[DFT-r2SCAN] monoclinic CsHgHF₆ (#8): ΔHf = -1.70 eV/atom
[DFT-r2SCAN] tetragonal AuInSe₂ (#121), gap: HSE06, wavelength: 248, thickness: 500: computed Kane parameter Ep for the transition across the lowest direct bandgap = 2.47 eV
[r2SCAN and r2SCAN+rVV10] monoclinic K₃SmAs₂S₈ (#15): ε∞ = 4.05, ionic contribution to the dielectric constant = 5.25, refractive index n = 2.01, optical anisotropy Δn = 0.203, optical reflectivity at photon energies below Eg = 0.113, clamped-ion polarisability = 45.4 Å³ per formula unit
[DFT-r2SCAN] ErTl (Cmcm) (remark: 4f moments left out): net magnetization = 0.00 μB/atom
[DFT-r2SCAN] tetragonal Ca₄YPd₅ (#123): orbital-resolved DOS at EF for Ca 3d (eV⁻¹ per Ca atom) = 0.26, orbital-resolved DOS at EF for Y 4d (eV⁻¹ per Y atom) = 0.60, orbital-resolved DOS at EF for Pd 4d (eV⁻¹ per Pd atom) = 0.13
[r2SCAN+rVV10] trigonal Y₂TaS₅ (#147) (remark: the magnetic order is undecided): maximum on-site magnetic moment = 0.08 μB, net magnetization = 0.01 T, min(E_non-FM) − EFM = 2 meV per magnetic atom
[r2SCAN+rVV10] hexagonal Gd₅Bi₃ (#193): net magnetization = 0.00 μB/atom
[DFT-r2SCAN] orthorhombic CaB₂S₄ (#66): largest ωLO among the polar modes = 733 cm^-1
[r2SCAN+rVV10] amorphous 48.1In₂O₃–26.7WO₃–16.3GeO₂–8.9SiO₂ (mol%) (remark: a learned potential made the glass): vibrational specific heat (harmonic, T = 500 K) = 0.428 J/g·K, vibrational specific heat (harmonic, T = 600 K) = 0.443 J/g·K
[DFT-r2SCAN] monoclinic TaCo₄Ge₄ (#12): mean atomic volume = 13.1 A^3/atom
[DFT-r2SCAN] Ta4SiC2P (P-6m2): N(EF) including spin-orbit coupling = 0.26 per eV per atom, cohesive energy Ec including the spin-orbit interaction = 7.37 eV/atom
[r2SCAN+rVV10] monoclinic Rb₂HoTmS₄ (#10) (remark: 4f levels left out): computed bandgap = 2.62 eV
[DFT-r2SCAN] NiBe (P213), (211) surface, no spin: surface formation energy = 2.43 J/m^2
[DFT-PBEsol] orthorhombic Ca₂LaSe₃ (#71): computed bandgap = 0.00 eV
[DFT-HSE06] CsYSe2 (P63/mmc): computed bandgap = 2.70 eV
[DFT-PBEsol] half-Heusler ScAuSn (F-43m): mean atomic volume = 22.0 A^3/atom [experiment: volume = 22.04 Å³/atom (diffraction)]
[r2SCAN+rVV10] orthorhombic Ag₂SnSe₃ (#36): distance between the nearest tin and selenium atoms = 2.50 angstrom, distance between the nearest silver and selenium atoms = 2.61 angstrom
[HSE06+D3] tetragonal BaMgTe₂ (#122): mean atomic volume = 34.3 A^3/atom
[DFT-HSE06] amorphous Zn₂₀Sn₂₀O₆₀, Cu interstitial (Cuᵢ), average over sites (remark: this method failed its lab check; a learned potential made the glass; only 1 of 6 sites gave a value): (0/+) defect level above the top of the valence band = 3.13 eV, (0/+) defect level below the bottom of the conduction band = -0.69 eV, (-/0) defect level above the top of the valence band = 2.72 eV, (-/0) defect level below the bottom of the conduction band = -0.28 eV, (-/+) defect level above the top of the valence band = 2.93 eV, (-/+) defect level below the bottom of the conduction band = -0.49 eV
[DFT-r2SCAN] RhZnGa4 (I4/mcm): real dielectric function ε1(633 nm) = -4.4, imaginary dielectric function ε2(633 nm) = 16
[r2SCAN+SOC] orthorhombic SrScNi₁₀ (#47): magnetocrystalline anisotropy K = 0.51 MJ/m³, magnetocrystalline anisotropy (MCA) = 0.051 meV per magnetic atom, μ₀H_a = 4.1 T, hardness parameter κ = 2.58, upper limit of the energy product = 19 kJ/m³, spin magnetisation = 0.31 T
[DFT-r2SCAN] orthorhombic TiZn₆Al (#65): σ_abs/V for a small spherical nanoparticle in water at λ = 400–700 nm = 8.6 μm²/μm³, σ_abs/V for a small spherical nanoparticle in water at λ = 700–1350 nm = 3.2 μm²/μm³
[r2SCAN+rVV10 shifted to the HSE06 gap] monoclinic KCuSbBr₆ (#5): computed absorption threshold measured from the band-gap energy = 0.11 eV, absorption threshold for vertical transitions at α = 10 μm⁻¹ = 3.98 eV, direct-transition absorption coefficient α(589 nm) = 1.9 per μm, ideal solar cell efficiency η (thickness L = 0.5 μm, direct absorption) = 21.9 %
[DFT-r2SCAN] monoclinic Na₂Zn₂O₃ (#14): E above hull = 6 meV per atom, E_coh = 3.52 eV/atom, volumetric mass density = 4.20 g cm⁻³
[DFT-r2SCAN] orthorhombic MoCrNiRu (#47): principal component of the electric field gradient at the ruthenium site = -2.57 ×10²¹ V/m², asymmetry parameter η of the Ru EFG tensor = 0.16, absolute value of the nuclear quadrupole coupling constant of ruthenium = 28.6 MHz, highest nuclear quadrupole resonance frequency of ruthenium = 8.54 MHz
[DFT-r2SCAN] tetragonal LaRhAl₄Ge₂ (#123): N(EF) = 0.28 per eV per atom
[PET-MAD-S 1.6+D3(BJ) (machine-learned potential)] Lu3Se2SF3 (R32): minimum optical phonon frequency ω_min at the Γ point (imaginary modes negative) = 79.13 cm^-1
[r2SCAN+D3(BJ)] rhombohedral In₄GaN₅ (#166): ΔHf = -0.01 eV/atom
[DFT-r2SCAN] monoclinic La₂IrAg (#11): imaginary part of the interband dielectric function at 0.5 eV = 78, imaginary part of the interband dielectric function at 0.75 eV = 38, imaginary part of the interband dielectric function at 1 eV = 21, imaginary part of the interband dielectric function at 1.25 eV = 16, imaginary part of the interband dielectric function at 1.5 eV = 15, imaginary part of the interband dielectric function at 2 eV = 17
[vdW-DF-C09] triclinic CuAgSe₄O₁₀ (#2): net magnetization = 0.00 μB/atom
[r2SCAN+rVV10 and r2SCAN] orthorhombic CaAg₂SiSe₄ (#23): electron Fröhlich parameter αe = 0.998, polaron binding energy for electrons = 19 meV, electron-polaron mass m_pol = 0.26 mₑ, hole–LO-phonon Fröhlich coupling αh = 1.23, hole-polaron binding energy Eb = 24 meV, polaronic hole mass = 0.41 mₑ
[DFT-r2SCAN] rhombohedral Hf₃Fe₄Al (#166): mean atomic volume = 14.2 A^3/atom